DFT results

Task: estimate the r2SCAN+U result for Sr3Fe2WO9 (space group C2/m) (remark: without LO-TO splitting).
Answer: maximum zone-center phonon frequency (no LO-TO splitting) 861 1/cm

Q: What does PET-OMat-S (machine-learned potential) give for Hg2Pb3S4Se (space group No. 119) (remark: without LO-TO splitting)?
A: The maximum zone-center phonon frequency (no LO-TO splitting) is 233 1/cm.

Task: estimate the DFT-PBEsol result for ordered Sn0.5Si0.5Pb3 (space group No. 38) (remark: without LO-TO splitting).
Answer: maximum zone-center phonon frequency (no LO-TO splitting) 148 1/cm

Task: estimate the DFT-r2SCAN result for HfO3Sr (space group No. 167) (remark: without LO-TO splitting).
Answer: maximum zone-center phonon frequency (no LO-TO splitting) 825 1/cm

Task: estimate the DFT-r2SCAN result for Sr2CuO2Cl (space group R-3m) (remark: without LO-TO splitting).
Answer: maximum zone-center phonon frequency (no LO-TO splitting) 648 1/cm

Q: What does DFT-r2SCAN give for AsB3N2 (space group No. 156) (constrained to the B3N2P lattice) (remark: without LO-TO splitting)?
A: The maximum zone-center phonon frequency (no LO-TO splitting) is 1133 1/cm.

Task: estimate the DFT-r2SCAN result for SrCaBeP2 (space group Cmc21) (remark: without LO-TO splitting).
Answer: maximum zone-center phonon frequency (no LO-TO splitting) 444 1/cm

Task: estimate the DFT-HSE06 result for BaO8Si2Sr2Zn (space group No. 164) (remark: without LO-TO splitting).
Answer: maximum zone-center phonon frequency (no LO-TO splitting) 1022 1/cm

Q: What does DFT-HSE06 give for CuInNiRh (space group No. 216) (remark: without LO-TO splitting)?
A: The maximum zone-center phonon frequency (no LO-TO splitting) is 219 1/cm.

Experiment gives BiITe (P3m1) a highest zone-centre phonon of 150 cm⁻¹ (trigonal layered ambient-pressure phase, single crystal, polarised Raman spectroscopy).
Q: What does optB88-vdW give for BiITe (space group No. 156) (remark: without LO-TO splitting)?
A: The maximum zone-center phonon frequency (no LO-TO splitting) is 146 1/cm.

Task: estimate the DFT-r2SCAN result for ScAlN2 (space group P-3m1) (remark: without LO-TO splitting).
Answer: maximum zone-center phonon frequency (no LO-TO splitting) 772 1/cm

Task: estimate the MACE-MPA-0+D3(BJ) (machine-learned potential) result for Ba3N3Si (space group No. 148) (remark: without LO-TO splitting).
Answer: maximum zone-center phonon frequency (no LO-TO splitting) 747 1/cm

Q: What does N12 give for Al2MgTe4 (space group No. 82) (remark: without LO-TO splitting)?
A: The maximum zone-center phonon frequency (no LO-TO splitting) is 331 1/cm.

Q: What does PET-OMat-S (machine-learned potential) give for Ba2Bi2Sn (space group No. 36) (remark: without LO-TO splitting)?
A: The maximum zone-center phonon frequency (no LO-TO splitting) is 125 1/cm.

Q: What does PET-OMat-S (machine-learned potential) give for Fe2CoGe (space group P4/mmm) (on the lattice of Fe2SiGe) (remark: without LO-TO splitting)?
A: The maximum zone-center phonon frequency (no LO-TO splitting) is 307 1/cm.

Task: estimate the PET-OMat-S (machine-learned potential) result for S4TaTl3 (space group No. 217) (remark: without LO-TO splitting).
Answer: maximum zone-center phonon frequency (no LO-TO splitting) 411 1/cm

Q: What does DFT-PBEsol give for Bi2Cu3K2Rb (space group No. 166) (remark: without LO-TO splitting)?
A: The maximum zone-center phonon frequency (no LO-TO splitting) is 222 1/cm.

Task: estimate the PET-OMat-S (machine-learned potential) result for Sn2PbCdSe4 (space group Cmmm) (remark: without LO-TO splitting).
Answer: maximum zone-center phonon frequency (no LO-TO splitting) 141 1/cm

Q: What does r2SCAN+rVV10 give for AgAsBaSe3 (space group No. 12) (remark: has imaginary modes; without LO-TO splitting)?
A: The maximum zone-center phonon frequency (no LO-TO splitting) is 273 1/cm.

Task: estimate the DFT-r2SCAN result for CN4O2Rb (space group No. 15) (remark: without LO-TO splitting).
Answer: maximum zone-center phonon frequency (no LO-TO splitting) 1467 1/cm

Task: estimate the DFT-PBEsol result for ordered Rb0.5Li0.5Br (space group No. 71) (at p = 6 GPa) (remark: without LO-TO splitting).
Answer: maximum zone-center phonon frequency (no LO-TO splitting) 470 1/cm

Q: What does r2SCAN+rVV10 give for La2ZnS4 (space group Pnma) (remark: without LO-TO splitting)?
A: The maximum zone-center phonon frequency (no LO-TO splitting) is 342 1/cm.

Task: estimate the r2SCAN+rVV10 result for Ge2TeSe (space group R3m) (remark: without LO-TO splitting).
Answer: maximum zone-center phonon frequency (no LO-TO splitting) 219 1/cm

Task: estimate the r2SCAN+rVV10 result for CaAl2Te4 (space group P4/nbm) (remark: without LO-TO splitting).
Answer: maximum zone-center phonon frequency (no LO-TO splitting) 373 1/cm